Calculated properties

DFT-r2SCAN gives Al2 As4 Mg1 Si1 (Pmn21) (temperature: 300) a lattice thermal conductivity in its best direction at 300 K by the Boltzmann equation in r2SCAN of 28.44 W/(m K), a mean lattice thermal conductivity with one isotope of each element at 300 K by the Boltzmann equation in r2SCAN of 28.46 W/(m K), a share of the heat-carrying phonons' scattering that is by four-phonon collisions at 300 K by the Boltzmann equation in r2SCAN of 10.3 %, a free path beyond which half of the heat is carried at 300 K by the Boltzmann equation in r2SCAN of 304.8 nm, a lattice thermal conductivity along a at 300 K by the Boltzmann equation in r2SCAN of 28.11 W/(m K) and a lattice thermal conductivity along b at 300 K by the Boltzmann equation in r2SCAN of 28.22 W/(m K).
BEEF-vdW predicts that Hg1 O4 W1 (I41/a) has a volume of 14.0 Å³ per atom. When Hg1 O4 W1 (C2/c) is measured, the volume is 13.47 Å³/atom (295 K, diffraction).
DFT-r2SCAN gives In2 S7 Sn3 (P21/m) (remark: without LO-TO splitting) a highest zone-center phonon of 320 cm⁻¹.
r2SCAN+rVV10 predicts that C12H11CdCl2N5O3 (P-1) has an electron mass (at 20° from the normal to the ac plane) of 13 m_e, an electron mass (at 29° from the normal to the bc plane) of 37 m_e and an electron mass (at 11° from [101]) of 45 m_e.
r2SCAN with HSE06 band edges predicts that substitutional Ca on the Y site in C3 O9 Y2 (I213) (remark: further charges may be stable) has a zero phonon line (electron capture at charge 0) of 5.55 eV, a relaxation energy (electron capture at charge 0) of 1.92 eV, a mean phonon energy (electron capture at charge 0) of 72 meV, a classical barrier to nonradiative capture (electron capture at charge 0) of 1.71 eV, an emission peak if radiative (electron capture at charge 0) of 3.63 eV and an emission width at 300 K (electron capture at charge 0) of 0.93 eV.
r2SCAN+rVV10 gives S2 Sc1 Tl1 (P63/mmc) a magnetic moment of 0.00 μB per atom.
r2SCAN shifted to the HSE06 gap predicts that F6 Hg1 K2 Na1 (P21/c) has a calculated onset above band gap of 0.02 eV, an onset of direct absorption at 10 per μm of 1.49 eV, a direct absorption at 589 nm of 0.00 per μm and an efficiency of an ideal solar cell 0.5 μm thick by direct absorption of 17.9 %.
DFT-r2SCAN gives Ca1 Cu4 Sb2 (R-3m) a field gradient Vzz (Ca) of -0.37 ×10²¹ V/m², a field gradient's asymmetry (Ca) of 0.00, a quadrupole coupling size (Ca) of 0.361 MHz, a highest NQR line (Ca) of 0.077 MHz, a field gradient Vzz (Sb) of 1.82 ×10²¹ V/m² and a field gradient's asymmetry (Sb) of 0.00.
r2SCAN+rVV10 predicts that Br5 Os1 (P-1) has a mean spins with what they induce (Os) of 3 μB.
r2SCAN shifted to the HSE06 gap gives Bi1 F6 K1 Mg1 (P-31c) an onset of direct absorption at 1 per μm of 6.22 eV, a calculated onset above band gap of 0.26 eV, an onset of direct absorption at 10 per μm of 6.30 eV, a direct absorption at 589 nm of 0.00 per μm and an efficiency of an ideal solar cell 0.5 μm thick by direct absorption of 0.0 %.
DFT-r2SCAN gives Cu2 S2 Sr1 (Pnma) (at T = 300 K) a frequency below which heat is carried (50%) of 39 cm-1 and a frequency below which heat is carried (90%) of 112 cm-1.
r2SCAN+rVV10 gives O2 Pb1 (Pnma) a formation energy of -0.98 eV per atom. As measured, O2 Pb1 (tetragonal, P42/mnm) has a formation enthalpy of -277.4 kJ/mol (298 K).